GW (G₀W₀@r2SCAN) gives Al₄CdAs₄S (R3m, #160) a calculated Eg (direct) of 2.63 eV, a Z factor at the valence band edge of 0.78, a quasiparticle weight at the conduction band minimum of 0.80, a calculated E_gap with SO coupling of 2.54 eV and a calculated Eg^dir (with SOC) of 2.54 eV.

r²SCAN predicts that PdNbGe (Pnma, #62) has an absolute value of the nuclear quadrupole coupling constant of palladium of 24.9 MHz, a frequency of the uppermost Pd NQR line of 6.90 MHz, a Vzz at the Ge nucleus of 2.93 ×10²¹ V/m², a (Vxx − Vyy)/Vzz at the Ge site of 0.03, an absolute value of the nuclear quadrupole coupling constant of germanium of 13.9 MHz and a frequency of the uppermost Ge NQR line of 2.31 MHz.

TM gives Sb substituting for Ag in hcp Ag (P63/mmc) (3.12% Sb) a density of states within about 0.4 eV of the Fermi energy of 0.289 states/eV per atom.

HSE06 predicts that ZrPdSn (F-43m) has a calculated Eg (direct) of 1.46 eV.

r²SCAN gives tiemannite (mercury selenide) a formation energy of -0.25 eV atom⁻¹. Experiment gives it a formation enthalpy of -59.5 kJ/mol, or -0.308 eV/atom (298 K).

r²SCAN predicts that the Mössbauer signal from 193Ir nuclei in Zn₅Cu₄Ir (P4/mmm, #123) has an Ir Mössbauer isomer shift with respect to iridium metal of -1.01 mm/s.

r2SCAN+SOC gives a neutral barium-site vacancy in CuBa₂O₂F₂ (I4/mmm, #139) (vs. pure elements, 35 atoms/cell) (remark: doubtful: it includes the strain energy of another functional's geometry) a formation enthalpy of 6.60 eV.

r²SCAN gives LiRh3 (Imm2) a crystallographic density Dx of 9.91 g cm⁻³, an energy above the convex hull of competing phases of -35 meV per atom, an energy of cohesion of 4.61 eV atom⁻¹ and a density of states at the Fermi level of 0.80 per eV per atom.

r²SCAN predicts that Ga₄Rh₂Ca₃ (C2/m, #12) has a CIELAB lightness of 80, a CIELAB red-green coordinate a* of -1, a color parameter b* of 6 and a CIELAB chroma C* of 6.

GW (G₀W₀@HSE06) gives hexagonal lithium peroxide (ε_biax = -1.5% in the (101̄0) plane) a calculated minimum vertical band gap of 6.855 eV. As measured, unstrained LiO (P63/mmc) has an optical gap of 3.0 eV (powder, 295 K, UV/Vis diffuse reflectance).

r2SCAN with HSE06 band edges gives strontianite (strontium carbonate) (Pnma, #62) (remark: only lower bounds) a p-type doping limit above the VBM of 0.30 eV and an n-type pinning energy below the conduction band minimum of 0.90 eV.

r²SCAN gives AlPd₄Sc₅ (P4/mmm, #123) a modulus of rigidity (G) of 42.4 GPa, a Young's modulus E of 113 GPa, a Poisson's ratio σ of 0.33, a crystallographic density Dx of 6.18 g cm⁻³, a bulk modulus B of 109 GPa and a universal elastic anisotropy index of 0.27.

r²SCAN gives Bi₂Co₂NbSc (Pmn2₁, #31) (temp. 300 K) a lattice thermal conductivity along the a axis of 11 W/(m K), a phonon thermal conductivity along b of 9.6 W/(m K) and a LTC along the c-axis of 12 W/(m K).

r2SCAN with HSE06 band edges predicts that fluorine on the oxygen site in orthorhombic TiY₂O₅ (Pnma, #62) (4c site (0.49, 0.25, 0.11), most favorable growth conditions for this defect) (remark: further charges may be stable) has a defect formation enthalpy with the Fermi energy at midgap of -1.13 eV.

r²SCAN gives TaVSi4 (P2) a ħω_p of 2.85 eV, a square root of the mean-square Fermi velocity of 3.22 ×10⁵ m/s, an interconnect figure of merit ρλ of 23.0 ×10⁻¹⁶ Ω m², a ħω_p,min of 2.38 eV, a maximum plasma energy ħω_p of 3.56 eV and a resistivity–mean free path product along the best axis of 22.0 ×10⁻¹⁶ Ω m².

r²SCAN gives cadmium chromium selenide spinel (temp. 300 K) a κ_lat of 8.3 W/(m K), a lattice thermal conductivity κ_pure of isotopically pure material of 8.5 W/(m K), a κL at 100 nm grain size of 3.8 W/(m K), a lattice thermal diffusivity αL of 4.8 mm²/s, a heat capacity at constant volume (Cv) of 1.72 MJ/(m³ K) and a heat-capacity-weighted phonon–phonon linewidth in per cent of frequency of 0.80. As measured, it has a thermal conductivity of 3 W/(m K) (polycrystal, 295 K, comparison method at room temperature).